{"formula": "TiCu₂Ga", "sg": "Fm3̄m", "xc": "PBEsol", "elastic constant C44 [GPa]": 100.6, "ν_H": 0.349}
{"formula": "In₂PAs", "sg": "R3̄m", "xc": "PET-OMat-S (machine-learned potential)", "elastic constant C44 [GPa]": 37.73, "ν_H": 0.298, "longitudinal sound velocity v_l (polycrystalline) [km s⁻¹]": 3.950, "v_t (polycrystal) [km s⁻¹]": 2.118, "Debye temperature (elastic) [K]": 249.6}
{"formula": "Heusler ZrCu₂Al", "xc": "PBEsol", "elastic constant C44 [GPa]": 69.13, "free-carrier plasma energy averaged over all directions [eV]": 5.359, "directionally averaged resistivity–mean free path product [10⁻¹⁶ Ω m²]": 12.11, "ν_H": 0.337, "longitudinal sound velocity v_l (polycrystalline) [km s⁻¹]": 5.528, "v_t (polycrystal) [km s⁻¹]": 2.741}
{"formula": "PtAl₄", "sg": "I4/mmm", "xc": "EAM (force field)", "elastic constant C44 [GPa]": 44.51, "ν_H": 0.330, "longitudinal sound velocity v_l (polycrystalline) [km s⁻¹]": 4.953, "v_t (polycrystal) [km s⁻¹]": 2.495, "Debye temperature (elastic) [K]": 332.1}
{"formula": "K₄ZnAs₂", "sg": "R3̄m", "xc": "PET-OMAD-S (machine-learned potential)", "elastic constant C44 [GPa]": 2.91, "ω_max(Γ) of the simulation cell [cm^-1]": 328.0, "ν_H": 0.320, "longitudinal sound velocity v_l (polycrystalline) [km s⁻¹]": 3.099, "v_t (polycrystal) [km s⁻¹]": 1.595, "Debye temperature (elastic) [K]": 161.8}
{"formula": "LiCu2Al", "sg": "Fm-3m", "xc": "LDA", "elastic constant C44 [GPa]": 90.61, "ν_H": 0.301}
{"formula": "alpha2-trititanium aluminide", "case": "under 4.5 GPa", "measured": "Ti3Al (P63/mmc) at ambient pressure: C44 64.1 GPa (single crystal, rectangular parallelepiped resonance), Poisson's ratio 0.31 (polycrystal, 298 K), Debye temperature 495 K (polycrystal, calorimetric, specific heat)", "xc": "PBEsol", "elastic constant C44 [GPa]": 62.94, "ν_H": 0.297, "longitudinal sound velocity v_l (polycrystalline) [km s⁻¹]": 7.023, "v_t (polycrystal) [km s⁻¹]": 3.776, "Debye temperature (elastic) [K]": 502.9}
{"formula": "RuPtAgTi", "sg": "F4̄3m", "xc": "r2SCAN", "elastic constant C44 [GPa]": 88.21, "free-carrier plasma energy averaged over all directions [eV]": 4.454, "directionally averaged resistivity–mean free path product [10⁻¹⁶ Ω m²]": 10.21, "ν_H": 0.414}